Calculated properties

Crystal  Symmetry  System  Functional  Remark  Result  expt.
IrSnSe4  P2/m  with the lattice vectors of IrSnS4  DFT (LDA)  -  calculated electronic band gap 0.00 eV  -
AgSbSBr2  Cmcm  -  r²SCAN+rVV10  -  zz component of the Ag electric-field-gradient tensor in its principal axis system -9.87 ×10²¹ V/m²; EFG asymmetry parameter η at the Ag site 0.37; zz component of the Sb electric-field-gradient tensor in its principal axis system 14.6 ×10²¹ V/m²; EFG asymmetry parameter η at the Sb site 0.99; abs(CQ) for Sb 192 MHz; max. NQR freq. (Sb) 51.0 MHz  -
Fe6C3N2  R-3m  -  DFT-r2SCAN  doubtful: a missing or small moment may come from starting with too little spin, or none  density of states within about 0.4 eV of the Fermi energy 0.810 states/eV per atom; Hill shear modulus 57.80 GPa; Hill-averaged Young's modulus 161.1 GPa; C11 380.8 GPa; C12 289.8 GPa; C13 224.7 GPa  -
CuInS2  Pna2_1  n-type carriers  r²SCAN + SOC  The undoped crystal's own electrons and holes change the coefficient by 10 μV/K or more up to 10¹⁸ per cm³ at 600 K and up to 10¹⁹ at 900 K, and the second set's often at heavier doping and lower temperature too. Those values hang on the gap, and on giving electrons and holes the same relaxation time. r2SCAN usually makes a gap too narrow. HSE06 gives these bands a gap of 1.21 eV  (S²σ/τ)_max at T = 300 K 1.1 ×10¹⁰ W/(m K² s); (S²σ/τ)_max at T = 600 K 3.2 ×10¹⁰ W/(m K² s); (S²σ/τ)_max at T = 900 K 5.9 ×10¹⁰ W/(m K² s)  -
MgYAuCu  F-43m  -  SevenNet-0 (machine-learned potential)  -  frequency of the lowest Γ-point optical mode (negative values denote imaginary frequencies) 65.84 cm⁻¹  -
C14H10Cl3NO4  C2  -  r²SCAN+rVV10  -  zz component of the N electric-field-gradient tensor in its principal axis system 2.96 ×10²¹ V/m²; EFG asymmetry parameter η at the N site 0.32; abs(CQ) for N 1.46 MHz; max. NQR freq. (N) 1.21 MHz  -
CrB-type ZrPd  -  -  DFT-r2SCAN  -  shear elastic modulus 37 GPa; Young's modulus 103 GPa  -
B4 ZnO  -  F_O–In_Zn center  DFT-r2SCAN  -  energy of the lowest-lying structure found with net charge +2 and pair distance 3.23 Å, referenced to the closest pair -0.28 eV; energy of the lowest-lying structure found with net charge +2 and pair distance 3.79 Å, referenced to the closest pair -0.35 eV; energy of the lowest-lying structure found with net charge +2 and pair distance 4.57 Å, referenced to the closest pair -0.39 eV  -
PuSb  Fm-3m  +2.25% biaxial strain in the (001) plane, other dimensions held  DFT-PBEsol  -  average nearest-neighbour interatomic distance 3.067 angstrom; shortest bond length from Sb to its first coordination sphere 3.067 angstrom; distance from antimony to the furthest atom in its first coordination sphere 3.136 angstrom  -
Ti6Ge2Sb  P-62m  -  DFT-r2SCAN  -  elastic tensor component C11 225 GPa; elastic tensor component C12 95.9 GPa; elastic tensor component C13 97.2 GPa; elastic tensor component C33 169 GPa; elastic tensor component C44 75.2 GPa  -
Cs2UO2(P2O7)  Pmmn  Ba_Cs, Wyckoff 4e, fractional coordinates (0.25, 0.07, 0.48), defect formation energy minimized over allowed chemical potentials  r²SCAN with HSE06 band edges  further charges may be stable  defect formation energy at mid-gap -0.29 eV  -
HgCdS2  Pmn21  S vacancy, site 2a at 0 0.08 0.62, in the growth that favours it most  r²SCAN+rVV10 with HSE06 band edges  further charges may be stable  formation energy E_f of the defect with charge +2 for a Fermi level at the top of the valence band -0.25 eV; formation energy E_f of the defect with charge 0 for a Fermi level at the top of the valence band 1.03 eV  -
monoclinic BaCO3  P2_1/m  -  DFT-r2SCAN  -  elastic tensor component C44 16.5 GPa; elastic tensor component C55 15.0 GPa; elastic tensor component C66 36.9 GPa; elastic tensor component C15 -12.4 GPa; elastic tensor component C25 -3.1 GPa; elastic tensor component C35 -20.9 GPa  -
luzonite-type In0.25Ga0.75P  -  neutral V_P, phosphorus-rich environment  DFT-r2SCAN  -  ΔEf without atomic relaxation 3.91 eV; change in total magnetic moment 1 μB  -
Er2Mg2Ru  I4/mmm  -  DFT-r2SCAN  -  average atomic basin volume of erbium from Bader analysis 18.9 Å³; average atomic basin volume of magnesium from Bader analysis 24.9 Å³; average atomic basin volume of ruthenium from Bader analysis 27.8 Å³  -
Ca3PbSe4  Pm-3m  -  evGW0 from r²SCAN  -  minimum vertical QP gap in eigenvalue-only self-consistent GW with fixed W (evGW0) 1.97 eV  -
HfPtNiCu  F-43m  -  DFT (LDA)  doubtful: it includes the strain energy of another functional's geometry  E_f -0.53 eV atom⁻¹  -
CuC3NH4I  P-1  V_N  r²SCAN+rVV10 with HSE06 band edges  -  E_ZPL (hole capture, initial charge -1) 1.27 eV; dFC (hole capture, initial charge state -1) 0.22 eV; luminescence peak if a centre of charge -1 captures a hole radiatively 1.05 eV  -
CoBO3  R-3c  -  DFT-r2SCAN  -  shortest B–O distance 1.37 angstrom; shortest Co–O distance 1.92 angstrom  -
Ca4MgSe5  R-3m  -  r²SCAN+rVV10  -  Pugh's ratio B/G 1.52; longitudinal sound velocity vL 5.20 km s⁻¹; shear wave velocity 3.08 km s⁻¹; mean sound velocity vm 3.41 km s⁻¹; Debye temperature (ΘD) 349 K; minimum lattice thermal conductivity 0.75 W m⁻¹ K⁻¹  -
CaZnO2  Pnma  -  DFT-r2SCAN  -  DOS effective mass md* of the conduction band 0.37 m_0; Nc at 300 K 5.6e+18 cm⁻³; spacing of the two lowest CBs 1.17 eV; effective mass of holes 1.6 m_0; mdh* 4.6 m_0; VB effective density of states at 300 K 2.5e+20 cm⁻³  -
ZnGeF6  Fm-3m  -  DFT-r2SCAN  -  E_hull 28 meV atom⁻¹; crystal binding energy relative to isolated atoms 3.95 eV atom⁻¹; calculated density 3.80 g cm⁻³  -
Ti5Si3  I4/mcm  -  DFT-r2SCAN  -  Ti c-axis RMS displacement at 298 K 0.067 angstrom; √⟨u_⊥c²⟩ of Ti at 298 K 0.066 angstrom; Si c-axis RMS displacement at 298 K 0.074 angstrom; √⟨u_⊥c²⟩ of Si at 298 K 0.064 angstrom  -
SrHfSb2  R-3m  -  r²SCAN+rVV10  -  incompressibility 59 GPa  -
Li2ZnSn  F-43m  -  MS0  -  average volume per atom 16.4 A^3/atom  Li2ZnSn (Fm-3m): volume 18.38 Å³/atom (diffraction)
ordered Mg0.75Hg0.25O  Pmn2_1  -  BSE on r²SCAN  -  X-ray linear dichroism (XLD) at the oxygen K edge 1.43 Mb; E_CBM − E_peak for the first O K-edge XANES peak (BSE) 0.5 eV  -
MgZn2O3  Cmc2_1  -  DFT-PBEsol  without LO-TO splitting  top zone-centre optical mode 537 cm⁻¹  -
C6H13HgNO2Se  P2_1  -  r²SCAN+rVV10  -  C 2p PDOS per atom integrated over occupied states 2.9; VBM-referenced center of mass of the occupied C 2p partial DOS -5.31 eV; O 2p PDOS per atom integrated over occupied states 4.7; VBM-referenced center of mass of the occupied O 2p partial DOS -3.88 eV; Se 4p PDOS per atom integrated over occupied states 4.0; VBM-referenced center of mass of the occupied Se 4p partial DOS -1.85 eV  -
ordered Mg0.75Cd0.25Se  P-43m  n-type carriers  HSE06 + SOC  -  Seebeck coefficient at 600 K and a carrier concentration of 1e+18 cm⁻³ -372 μV K⁻¹; Seebeck coefficient at 600 K and a carrier concentration of 1e+19 cm⁻³ -185 μV K⁻¹; Seebeck coefficient at 600 K and a carrier concentration of 1e+20 cm⁻³ -58 μV K⁻¹  -
Ru3Zn  P-6m2  +2% biaxial strain parallel to (10-10)  PET-OMat-S (machine-learned potential)  without LO-TO splitting  top zone-centre optical mode 266 cm⁻¹  -
Li2BaBiP  I4mm  -  revTPSS  -  density of states within about 0.2 eV of the Fermi energy 0.152 states/eV per atom  -
MgRhAuZn  Pmmm  -  DFT-r2SCAN  -  shear elastic modulus 61.1 GPa; Young's modulus 160 GPa; Poisson's ratio σ 0.31; calculated density 10.8 g cm⁻³; bulk modulus −V(∂P/∂V) 139 GPa; universal elastic anisotropy (AU) 0.93  -